With r2SCAN, we obtain for La2CrMoO8 (C2) (remark: doubtful; without LO-TO splitting) a top zone-centre optical mode of 891 cm^-1.
Calculations on BaMgSn (Pnma) with r2SCAN (remark: without LO-TO splitting) yield a top zone-centre optical mode of 217 cm^-1.
Calculations on GeOSe (P21/c) with r2SCAN+rVV10 (remark: without LO-TO splitting) yield a top zone-centre optical mode of 881 cm^-1.
With HSE06, we obtain for stannite Ag2ZnSnS4 (-1% biaxial strain in the (110) plane) (remark: without LO-TO splitting) a top zone-centre optical mode of 349 cm^-1.
With PET-OMat-S (machine-learned potential), we obtain for PbHg3TeSe3 (Cm) (remark: without LO-TO splitting) a top zone-centre optical mode of 150 cm^-1.
Calculations on ZnSiS3 (R-3) with HSE06 (remark: without LO-TO splitting) yield a top zone-centre optical mode of 503 cm^-1.
With r2SCAN, we obtain for Nb3AlC2 (P63/mmc) (remark: without LO-TO splitting) a top zone-centre optical mode of 637 cm^-1.
With LDA, we obtain for TaGe2 (I4/mmm) (remark: without LO-TO splitting) a top zone-centre optical mode of 230 cm^-1.
Calculations on MnTiO3-I with B3LYP (remark: without LO-TO splitting) yield a top zone-centre optical mode of 684 cm^-1. When MnTiO3 (R-3) is measured, the highest zone-centre phonon is 684 cm⁻¹ (ilmenite, ceramic, 300 K, Raman spectroscopy).
With HISS, we obtain for cubic BaFeO3 (Pm-3m) (+2.4% biaxial strain in the (111) plane, other dimensions held) (remark: without LO-TO splitting) a top zone-centre optical mode of 438 cm^-1.
Calculations on Ni2HfSb (P6_3/mmc) with r2SCAN (remark: without LO-TO splitting) yield a top zone-centre optical mode of 236 cm^-1.
Calculations on LaNiP (P63/mmc) with r2SCAN (remark: without LO-TO splitting) yield a top zone-centre optical mode of 285 cm^-1.
With PBEsol, we obtain for Cs2AuI (Fm-3m) (remark: without LO-TO splitting) a top zone-centre optical mode of 70 cm^-1.
With PBEsol, we obtain for ordered CuGa0.5Al0.5Se2 (I-4) (+3.6% shear strain between [110] and [001]) (remark: without LO-TO splitting) a top zone-centre optical mode of 347 cm^-1.
With r2SCAN, we obtain for MnInAlS4 (I-4) (remark: without LO-TO splitting) a top zone-centre optical mode of 430 cm^-1.
With r2SCAN+U, we obtain for Sr3Fe2PtO9 (P-3m1) (remark: has imaginary modes; without LO-TO splitting) a top zone-centre optical mode of 687 cm^-1.
With HSE06, we obtain for ordered AgGaS1.5Te0.5 (C2) (+3% biaxial strain in the (001) plane, other dimensions held) (remark: without LO-TO splitting) a top zone-centre optical mode of 317 cm^-1.
Calculations on CaLaLiS3 (C2/m) (on the lattice of CaYLiS3) with r2SCAN (remark: without LO-TO splitting) yield a top zone-centre optical mode of 411 cm^-1.
Calculations on Sr2Mg2As3 (C2/m) with r2SCAN+rVV10 (remark: without LO-TO splitting) yield a top zone-centre optical mode of 324 cm^-1.
Calculations on V5MoMn4 (P4/mmm) with PBEsol (remark: without LO-TO splitting) yield a top zone-centre optical mode of 376 cm^-1.
With PET-OMat-S (machine-learned potential), we obtain for TaWIr6 (P4/mmm) (remark: without LO-TO splitting) a top zone-centre optical mode of 187 cm^-1.
Calculations on ordered Mg0.25Cd0.75S0.75Se0.25 (P3m1) (-2.4% biaxial strain in the (0001) plane) with PBEsol (remark: without LO-TO splitting) yield a top zone-centre optical mode of 330 cm^-1.
With HSE06, we obtain for Nb6RhNi (Pm-3) (remark: without LO-TO splitting) a top zone-centre optical mode of 317 cm^-1.
With r2SCAN, we obtain for B19 VPt (remark: without LO-TO splitting) a top zone-centre optical mode of 260 cm^-1.
Calculations on AcLuTe3 (Cmcm) with PBEsol (remark: without LO-TO splitting) yield a top zone-centre optical mode of 165 cm^-1.
Calculations on NiCuGa2 (I-4m2) with PET-OMat-S (machine-learned potential) (remark: without LO-TO splitting) yield a top zone-centre optical mode of 219 cm^-1.
Calculations on Cu2ZrP2 (P-3m1) (+1.5% uniaxial strain along [0001]) with HSE06 (remark: without LO-TO splitting) yield a top zone-centre optical mode of 337 cm^-1.
With LDA, we obtain for NbRh (P4/mmm) (remark: without LO-TO splitting) a top zone-centre optical mode of 228 cm^-1.
With rVV10, we obtain for ordered WSe0.5STe0.5 (Cm) (remark: without LO-TO splitting) a top zone-centre optical mode of 391 cm^-1.
With r2SCAN+U, we obtain for SrV2(P2O7)2 (P-1) (remark: without LO-TO splitting) a top zone-centre optical mode of 1250 cm^-1.
Calculations on V5Ni (P2/m) (+1% biaxial strain in the (001) plane) with PBEsol (remark: doubtful: it relaxed to a cell whose proportions differ from the given one's by over 8%; without LO-TO splitting) yield a top zone-centre optical mode of 300 cm^-1.
Calculations on LaPt3Sb (I4mm) with PBEsol (remark: without LO-TO splitting) yield a top zone-centre optical mode of 232 cm^-1.